First-principles data

| crystal | symmetry | case | functional | remark | result | expt. |
|---|---|---|---|---|---|---|
| cubic bismuth rhenium oxide (Bi3ReO8) | Ia-3 | - | HSE06 | - | calculated E_g 2.1 eV | - |
| NaAg2AlF6 | Fm-3m | at 1.5 GPa | GLLB-SC | - | electron effective mass 0.55 m_0 | - |
| orthorhombic Sc-Mn-Co compound Sc2MnCo2 | Immm | - | r²SCAN | - | site-resolved magnetic moment (Sc) -0.35 μB; site-resolved magnetic moment (Mn) 3.39 μB; site-resolved magnetic moment (Co) 1.09 μB | - |
| monoclinic gallium aluminum nitride (GaAlN2) | Cm | under uniaxial strain of +2.25% in the [100] direction, other dimensions fixed | r²SCAN | - | static ε_r 9 | - |
| orthorhombic molybdenum nickel boride (MoNi2B4) | Immm | - | r²SCAN | - | first-neighbor distance r(B–B) 1.77 angstrom; d_NN(Ni–B) 2.07 angstrom; d_NN(Mo–B) 2.35 angstrom | - |
| trigonal CsTc(SO4)2 | P-3 | - | r²SCAN | - | d_NN(S–O) 1.45 angstrom; d_NN(Tc–O) 2.07 angstrom; d_NN(Cs–O) 3.10 angstrom | - |
| tetragonal CsHSe | I4mm | - | LDA | doubtful | harmonic average of the effective mass of holes over crystal directions 1.089 m_0 | - |
| Ba3PbFe2O9 | P-3m1 | - | r2SCAN+U | - | Drude plasma energy ħΩ_p 2.03 eV; r.m.s. Fermi speed 3.94 ×10⁵ m/s; electrical resistivity times electron MFP 49.6 ×10⁻¹⁶ Ω m²; ω_p,min 2.01 eV; maximum Drude plasma frequency 2.04 eV; ρ_0λ along the best axis 49.1 ×10⁻¹⁶ Ω m² | - |
| cubic tetracalcium trialuminate (Ca4Al6O13) | I-43m | - | r²SCAN | - | Al 3p electron count per atom (filled states) 0.7; occupied Al 3p band center relative to the valence band maximum -2.60 eV; O 2p electron count per atom (filled states) 5.3; occupied O 2p band center relative to the valence band maximum -1.50 eV | - |
| YBi5 | Cmmm | - | r2SCAN+rVV10 | - | L* value 88; colour parameter a* 0.00; colour coordinate b* 3; metric chroma C*_ab 3 | - |
| AgSbO3 | Fd-3m | - | vdW-DF2 | - | calculated E_g 0.0 eV | band gap = 2.3 eV (powder, spectroscopic ellipsometry) |
| orthorhombic magnesium cadmium zinc oxide (MgCd2ZnO4) | Imma | - | r²SCAN | - | Mg a-axis RMS displacement at 298 K 0.077 angstrom; root-mean-square displacement of magnesium atoms along b at 298 K 0.075 angstrom; Mg c-axis RMS displacement at 298 K 0.077 angstrom; Cd a-axis RMS displacement at 298 K 0.073 angstrom; root-mean-square displacement of cadmium atoms along b at 298 K 0.072 angstrom; Cd c-axis RMS displacement at 298 K 0.072 angstrom | - |